DFT results

Fm-3m Pd(100)/P2₁/m PbTi₃O₇(001), lattice match 4 by r2SCAN+rVV10 -> minimum distance across the interface d_min 2.08 Å, interfacial dipole shift 1.11 eV
Y₃AlO₆ (space group No. 36), Vac_{Y}, site 8b, x/a = 0.19, y/b = 0.39, z/c = 0.04 by HSE06 -> (2+/+) CTL above the VBM 0.04 eV, (2+/+) CTL below the CBM 6.04 eV, (+/0) CTL above the VBM 1.25 eV, (+/0) CTL below the CBM 4.82 eV, (0/-) CTL above the VBM 1.51 eV, (0/-) CTL below the CBM 4.56 eV
LiBe₂AlS₄ (space group No. 7) by evGW0 from r2SCAN -> smallest direct gap from eigenvalue self-consistent GW0 5.97 eV
PbAl₄Sb₄S (space group No. 160) by r²SCAN (remark: without LO-TO splitting) -> highest-frequency Γ mode without LO–TO splitting 426 cm-1
BaTeS₂O₈ (space group No. 12) by r²SCAN -> energy above the convex hull 90 meV per atom, cohesive energy per atom 4.45 eV per atom, density 4.29 g/cm^3, formation energy with SOC -1.710 eV per atom
Ti₃Ni₂Pt (space group No. 10) by r²SCAN -> Ti-3d N(EF) per eV per Ti atom 1.04, Ni-3d N(EF) per eV per Ni atom 0.51, Pt-5d N(EF) per eV per Pt atom 0.17
C2/c Y₂SiO₅(11-1)/R-3c Al₂O₃(0001) by r2SCAN+rVV10 -> ideal work of separation 1.94 J/m^2, minimum distance across the interface d_min 1.72 Å, interfacial dipole shift -0.634 eV
C₁₇H₁₅NO₄ (space group No. 1) by r2SCAN+rVV10 -> density-of-states mass of conduction electrons 6.3 m_0, effective DOS Nc (T = 300 K) 4e+20 cm⁻³, energy separation to the next conduction band 0.72 eV, mh 16 m_0, hole density-of-states effective mass 13 m_0, valence-band effective DOS at 300 K 1.1e+21 cm⁻³
NaAcOSe (space group P4/nmm) by r²SCAN -> actinium 6d occupation number per atom 1.2, actinium 6d band centre (filled states only, valence band top at zero) -2.16 eV, actinium 5f occupation number per atom 0.4, actinium 5f band centre (filled states only, valence band top at zero) -1.66 eV, oxygen 2p occupation number per atom 4.6, oxygen 2p band centre (filled states only, valence band top at zero) -1.96 eV
SrNi₂TeO₆ (space group No. 146) by r2SCAN+U -> u_rms of O along c at 298 K 0.084 Å, 298 K rms displacement ⟨u_⊥c²⟩^(1/2) of oxygen atoms 0.081 Å
Y2Ir2In3 (space group C2/m) by r²SCAN -> mean Bader effective charge QB of Y 1.70 e, mean Bader effective charge QB of Ir -1.80 e, mean Bader effective charge QB of In 0.06 e
Y4C2Bi (space group Cmcm) by r²SCAN -> interstitial electron count per f.u. 0.09
CaMg₁₄CrO₁₆ (space group No. 47) by HSE06 -> density 3.68 g/cm^3, decomposition energy (negative if stable) 61 meV per atom
C₉H₁₂N₂O₅ (space group No. 4) by r2SCAN+rVV10 -> mean Bader effective charge QB of C 0.25 e, mean Bader effective charge QB of H 0.28 e, mean Bader effective charge QB of O -0.97 e, mean Bader effective charge QB of N -0.40 e
Ti₆N₅ (space group No. 12) by r²SCAN -> width of the energy range where the principal components of Re ε differ in sign 0.00 eV, average interband contribution to Im(ε) in the 800–2500 nm range 55
L12 TiRh₃ by r2SCAN+D3 -> enthalpy of formation -0.68 eV per atom
Co5Pd (space group P-3m1), at 5 GPa by r²SCAN -> frequency of the lowest Γ-point optical mode (negative values denote imaginary frequencies) 70.10 cm-1
YNiZnSi₂ (space group No. 119) by optB86b-vdW -> enthalpy of formation -0.67 eV per atom
La₂NiAgZn (space group No. 11) by r²SCAN -> shear modulus 12.5 GPa, Young's modulus of elasticity 34.7 GPa, Poisson's ratio 0.39, density 7.19 g/cm^3, K 52.3 GPa, A^U 1.2
Dy₃GaO₆ (space group No. 36) by r²SCAN -> n (E ∥ a) 1.961, refractive index for light polarized along the b axis 1.957, refractive index for light polarized along the c axis 1.995
CoNi3Si2 (space group Ibam) by r²SCAN -> average atomic basin volume of cobalt from Bader analysis 10.9 Å^3, average atomic basin volume of nickel from Bader analysis 11.6 Å^3, average atomic basin volume of silicon from Bader analysis 10.9 Å^3
K2NaAlP2 (space group Ibam), at 300 K by r2SCAN+rVV10 -> lattice thermal conductivity κL in the a direction 3.0 W/mK, lattice thermal conductivity along the b axis 1.9 W/mK, lattice thermal conductivity along the c axis 4.2 W/mK
La4Bi2O9 (space group P1), O vacancy, site 1a at 0.17 0.6 0.58 by r2SCAN with HSE06 band edges -> zero-phonon transition energy for hole capture by the q = +1 defect 2.55 eV, E_rel (h⁺ capture at q = +1) 0.69 eV, mean phonon energy of the q → q + 1 hole-capture transition with q = +1 50 meV, lower bound to the Huang-Rhys S factor for hole capture at a centre in charge state +1 13.9, classical activation barrier to radiationless hole capture at a centre of charge +1 1.24 eV, Eem (radiative h⁺ capture, initial charge +1) 1.85 eV
SnS₂ (space group No. 4) by r²SCAN -> enthalpy of formation -0.36 eV per atom; vs experiment: SnS2 (P-3m1): formation enthalpy -153.6 kJ/mol (298 K)
MnFePtAl (space group No. 216) by WC -> volume per atom 12.7 A^3/atom
Nb₄CuSi(310) slab (space group No. 124) by r²SCAN -> surface energy γ 2.60 J/m^2
BaAl₂Se₄ (space group No. 87) by r2SCAN+rVV10 -> energy above the convex hull 61 meV per atom, cohesive energy per atom 4.39 eV per atom, density 4.33 g/cm^3; vs experiment: BaAl2Se4 (P4/nnc): density 4.18 g/cm³ (directly measured density)
CeIrGe₃ (space group No. 107) by r²SCAN -> DOS within ~0.2 eV of EF 1.570 states/eV per atom, DOS spin polarization near EF 76.79 %, maximum local spin moment 0.638 Bohr magnetons; vs experiment: ordered moment 0.62 μB (for Ce, 1.5 K, powder neutron diffraction)
HfTi₂Ni₂Pd₂As₄ (space group No. 6) by r²SCAN -> palladium 4d occupation number per atom 9.1, occupied Pd 4d band center relative to the Fermi level -4.17 eV, arsenic 4s occupation number per atom 1.6, occupied As 4s band center relative to the Fermi level -12.21 eV, arsenic 4p occupation number per atom 3.8, occupied As 4p band center relative to the Fermi level -4.38 eV
ZrSn2GeO8 (space group I-4) by SG4 -> me* 0.28 m_0
RhPd₃In₄ (space group No. 123) by r²SCAN -> C11 150 GPa, C13 135 GPa, C33 155 GPa, C44 63.9 GPa, C66 60.5 GPa
orthorhombic Cs₂MoO₄ by r²SCAN -> EFG Vzz (Mo) 1.34 ×10²¹ V/m², EFG asymmetry (Mo) 0.42, magnitude of the Mo quadrupole coupling constant 0.712 MHz, highest-frequency Mo NQR line 0.207 MHz